DFT-r2SCAN predicts that Sc₃Co₂Ni [P4/mmm] has a lattice parameter a of 3.154 Å, a unit-cell parameter c of 9.386 Å, a volumetric mass density of 5.540 g/cm^3, an average nearest-neighbor distance of 2.710 Å and a Ni–neighbour distance averaged over the 14 closest atoms of 2.907 Å.
DFT-r2SCAN gives Pb₂SnNb₃O₉ [Cmmm] a lattice parameter a of 5.691 Å, a lattice constant b of 17.30 Å, a unit-cell parameter c of 4.058 Å, a volumetric mass density of 7.948 g/cm^3, an average nearest-neighbor distance of 2.189 Å and a minimum first-shell distance around Sn of 2.846 Å.
DFT-r2SCAN gives Sb_Te (site 2 of 2) in ordered HgS₀.₂₅Te₀.₇₅ [P4̄m2] (dopant: Sb, 16.7%) a lattice parameter a of 4.493 Å, a unit-cell parameter c of 13.01 Å, an average distance from the dopant site to its 4 nearest neighbors of 2.739 Å and a relative change in mean atomic volume of -0.651 %.
DFT-HSE06 predicts that ordered Sn₀.₅Ge₀.₅O₂ [Pmmm] (uniaxial [100] strain of +3%) has a lattice parameter a of 3.123 Å, a lattice constant b of 6.421 Å, a unit-cell parameter c of 6.459 Å, a volumetric mass density of 6.547 g/cm^3, an average nearest-neighbor distance of 1.945 Å and a minimum first-shell distance around Sn of 1.969 Å.
Experiment gives GdB6 (Pm-3m) a = 4.13 Å (CaB6 type (D21)). HSE06+D3 predicts that gadolinium hexaboride (GdB₆) [Pm3̄m] has a lattice parameter a of 4.055 Å.
HSE06+D3 gives LiO2Br [P42/ncm] (+1.2% biaxial strain in the (001) plane) a lattice parameter a of 4.896 Å, a unit-cell parameter c of 9.621 Å, a volumetric mass density of 3.423 g/cm^3, an average nearest-neighbor distance of 1.793 Å, a minimum first-shell distance around Li of 1.982 Å and a longest Li–X distance (X = first-shell neighbor) of 1.982 Å.
Measurements on unstrained YPt2B2C (I4/mmm) find a = 3.79, c = 10.71 Å. DFT-r2SCAN predicts that YPt2B2C [I4/mmm] (-2% uniaxial strain along [001]) has a lattice parameter a of 3.799 Å, a unit-cell parameter c of 10.59 Å, a volumetric mass density of 11.14 g/cm^3, an average nearest-neighbor distance of 1.924 Å, a minimum first-shell distance around C of 1.460 Å and a longest C–X distance (X = first-shell neighbor) of 1.460 Å.
Experiment gives Sb2Se3 (Pnma) a = 11.77, b = 3.962, c = 11.62 Å (diffraction, on the paper's own axes). Experiment gives unstrained Sb2Se3 (orthorhombic, Pnma) a density of 5.81 g/cm³ (298 K). HSE06+D3 gives orthorhombic Sb2Se3 [Pnma] (+2% uniaxial strain along [001]) a lattice parameter a of 11.95 Å, a lattice constant b of 3.949 Å, a unit-cell parameter c of 11.78 Å, a volumetric mass density of 5.737 g/cm^3, an average nearest-neighbor distance of 2.617 Å and a minimum first-shell distance around Sb of 2.579 Å.
DFT-PBEsol gives a (100)-cut slab of BaRuZnP (≈8-Å-thick layer, indices in the ordered crystal's lattice basis) a lattice parameter a of 3.966 Å, a lattice constant b of 11.73 Å, an average nearest-neighbor distance of 2.552 Å and a separation of the outermost nuclei along the surface normal of 6.405 Å.
Experiment gives Ni2NbAl (Fm-3m) a = 5.969 Å (experimental value quoted from Waki et al.). DFT-PBE gives Ni₂NbAl [Fm3̄m] a lattice parameter a of 5.994 Å.
In experiments on unstrained TaS2 (3R, R3m), a = 3.32, c = 17.9 Å. In experiments on unstrained TaS2 (hexagonal, P63/mmc), the density is 6.86 g/cm³. r²SCAN+D3(BJ) gives 3R-tantalum disulphide (uniaxial [11̄00] strain of -0.5%) a lattice parameter a of 3.310 Å, a unit-cell parameter c of 18.31 Å, a volumetric mass density of 7.002 g/cm^3, an average nearest-neighbor distance of 2.462 Å, a minimum first-shell distance around S of 2.461 Å and a longest S–X distance (X = first-shell neighbor) of 2.468 Å.
DFT-r2SCAN gives Bi_Nb in Sc₃NbO [R3̄m] (on 1 of 7 sublattice sites) a lattice parameter a of 6.284 Å, a unit-cell parameter c of 7.708 Å, an average distance from the dopant site to its 12 nearest neighbors of 3.224 Å and a relative change in mean atomic volume of 1.378 %.
DFT-PBEsol gives Ni4In3Bi3 [Pm] a lattice parameter a of 4.980 Å, a lattice constant b of 4.176 Å, a unit-cell parameter c of 9.595 Å and a lattice parameter β (conventional cell) of 97.58 deg.
DFT-r2SCAN gives Sr₃Ca₃CoCu₂Al₃ [Cm] (P = 2 GPa) a lattice parameter a of 7.362 Å, a lattice constant b of 12.66 Å, a unit-cell parameter c of 7.771 Å, a volumetric mass density of 3.134 g/cm^3, an average nearest-neighbor distance of 2.768 Å and a minimum first-shell distance around Sr of 3.215 Å.
DFT-HSE06 gives LaYO3 [P-6m2] (+1.6% biaxial strain in the (0001) plane) a lattice parameter a of 6.234 Å, a unit-cell parameter c of 3.123 Å, a volumetric mass density of 4.357 g/cm^3, an average nearest-neighbor distance of 2.347 Å, a minimum first-shell distance around Y of 2.322 Å and a longest Y–X distance (X = first-shell neighbor) of 2.322 Å.
DFT-r2SCAN predicts that K₂HgSiSe₄ [I4̄2m] (uniaxial [001] strain of +2.4%) has a lattice parameter a of 7.995 Å, a unit-cell parameter c of 7.023 Å, a volumetric mass density of 4.608 g/cm^3, an average nearest-neighbor distance of 2.620 Å, a minimum first-shell distance around K of 3.335 Å and a longest K–X distance (X = first-shell neighbor) of 3.997 Å.